Task: estimate the DFT-HSE06 result for Ca3Cu3(AsO4)4 [P21/c].
Answer: computed min. direct gap 4.09 eV

Q: What does DFT-HSE06 give for URa2S6 [P42/nmc, tetragonal]?
A: The computed min. direct gap is 2.22 eV.

Q: What does DFT-HSE06 give for Sr2OCN2 [Pnma, orthorhombic]?
A: The computed min. direct gap is 5.06 eV.

Task: estimate the DFT-r2SCAN result for NbPb2Na3S6 [C2/m, monoclinic].
Answer: computed min. direct gap 0.82 eV and computed band gap including spin-orbit coupling 0.74 eV

Task: estimate the DFT-HSE06 result for YLiFr2Br6 [Fm-3m, cubic].
Answer: computed min. direct gap 5.31 eV, computed band gap including spin-orbit coupling 5.18 eV and computed min. direct gap (incl. SOC) 5.18 eV

Q: What does DFT-r2SCAN give for AlP3N6 [Ia-3, cubic]?
A: The computed min. direct gap is 3.51 eV.

Task: estimate the DFT-HSE06 result for Tl2ZrI2Cl4 [C2/m].
Answer: computed min. direct gap 3.43 eV, computed band gap including spin-orbit coupling 3.05 eV and computed min. direct gap (incl. SOC) 3.25 eV

Task: estimate the DFT-HSE06 result for Au2AgPS4 [I222, orthorhombic].
Answer: computed min. direct gap 2.20 eV, computed band gap including spin-orbit coupling 1.90 eV and computed min. direct gap (incl. SOC) 2.05 eV

Task: estimate the r²SCAN+U result for UNiCeO6 [P-31c, trigonal].
Answer: computed min. direct gap 1.72 eV and computed band gap including spin-orbit coupling 1.53 eV

Task: estimate the HSE06+D3 result for Ag2CdGeTe4 [I-4].
Answer: computed min. direct gap 0.96 eV, mass density 6.17 g/cm³ and formation energy with respect to competing phases 27 meV atom⁻¹

Task: estimate the DFT-r2SCAN result for SrGeP2 [C2/c, monoclinic].
Answer: computed min. direct gap 1.24 eV

Q: What does r²SCAN+rVV10 give for KCaInCl4 [I4mm]?
A: The computed min. direct gap is 3.78 eV.

Q: What does DFT-HSE06 give for Ti6Na2O13 [C2/m, monoclinic]?
A: The computed min. direct gap is 4.65 eV and the computed band gap including spin-orbit coupling is 4.65 eV.
Experiment gives Ti6Na2O13 (C2/m) a band gap of 3.5 eV (powder).

Task: estimate the DFT-HSE06 result for Sn3AgK3Se8 [P4/nbm, tetragonal].
Answer: computed min. direct gap 2.08 eV, computed band gap including spin-orbit coupling 1.97 eV and computed min. direct gap (incl. SOC) 1.98 eV
In the lab, it shows a band gap of 1.8 eV.

Q: What does DFT-r2SCAN give for SrEuCmNbO6 [P-1]?
A: The computed min. direct gap is 0.35 eV.

Task: estimate the DFT-HSE06 result for C15H16N2O4S [P-1, triclinic].
Answer: computed min. direct gap 4.25 eV and computed band gap including spin-orbit coupling 4.22 eV

Q: What does HSE06+D3 give for Sn12PoS23 [P1, triclinic]?
A: The computed min. direct gap is 1.02 eV, the computed band gap including spin-orbit coupling is 0.95 eV, the mass density is 4.91 g/cm³ and the formation energy with respect to competing phases is 85 meV atom⁻¹.

Task: estimate the DFT-HSE06 result for InAuGeTe4 [I-4, tetragonal].
Answer: computed min. direct gap 1.00 eV

Q: What does DFT-r2SCAN give for Bi4O4Se3 [Amm2]?
A: The computed min. direct gap is 1.23 eV and the computed band gap including spin-orbit coupling is 0.38 eV.

Task: estimate the DFT-HSE06 result for ScBaLiF6 [P-31c, trigonal].
Answer: computed min. direct gap 9.45 eV and computed band gap including spin-orbit coupling 9.43 eV

Task: estimate the DFT-HSE06 result for Mg5(BO3)3F [Pnma].
Answer: computed min. direct gap 7.56 eV and computed band gap including spin-orbit coupling 7.27 eV

Q: What does DFT-r2SCAN give for RhYCa3O6 [R-3c, rhombohedral]?
A: The computed min. direct gap is 2.68 eV.

Task: estimate the DFT-HSE06 result for Na2ZnSnS4 [I-4].
Answer: computed min. direct gap 3.10 eV
Experiment gives it a band gap of 3.1 eV (tetragonal).

Q: What does DFT-HSE06 give for PtPd2Ba4O10 [P21/c, monoclinic]?
A: The computed min. direct gap is 2.34 eV, the computed band gap including spin-orbit coupling is 2.27 eV and the computed min. direct gap (incl. SOC) is 2.27 eV.

Q: What does DFT-HSE06 give for ordered Cd1.5Zn1.5B2O6 [R3, rhombohedral]?
A: The computed min. direct gap is 3.85 eV and the computed band gap including spin-orbit coupling is 3.85 eV.

Q: What does DFT-HSE06 give for PaPtKS3 [Cmcm, orthorhombic]?
A: The computed min. direct gap is 1.44 eV, the computed band gap including spin-orbit coupling is 1.27 eV and the computed min. direct gap (incl. SOC) is 1.33 eV.

Task: estimate the DFT-HSE06 result for RhNbO4 [I41md].
Answer: computed min. direct gap 2.52 eV and computed band gap including spin-orbit coupling 2.50 eV

Task: estimate the DFT-HSE06 result for Ca2TiO4 [Fddd].
Answer: computed min. direct gap 5.35 eV and computed band gap including spin-orbit coupling 5.26 eV

Task: estimate the r²SCANh result for Cu6BaO4 [P21/c, monoclinic].
Answer: computed min. direct gap 2.26 eV, computed band gap including spin-orbit coupling 2.24 eV, mass density 6.04 g/cm³ and formation energy with respect to competing phases 44 meV atom⁻¹

Task: estimate the DFT-HSE06 result for AlIrNiTi [F-43m, cubic].
Answer: computed min. direct gap 1.37 eV

Q: What does DFT-HSE06 give for Bi2O2S [Pnnm]?
A: The computed min. direct gap is 2.04 eV, the computed band gap including spin-orbit coupling is 1.26 eV and the computed min. direct gap (incl. SOC) is 1.72 eV.

Q: What does DFT-HSE06 give for Ba3ZnW2O9 [C2]?
A: The computed min. direct gap is 0.91 eV.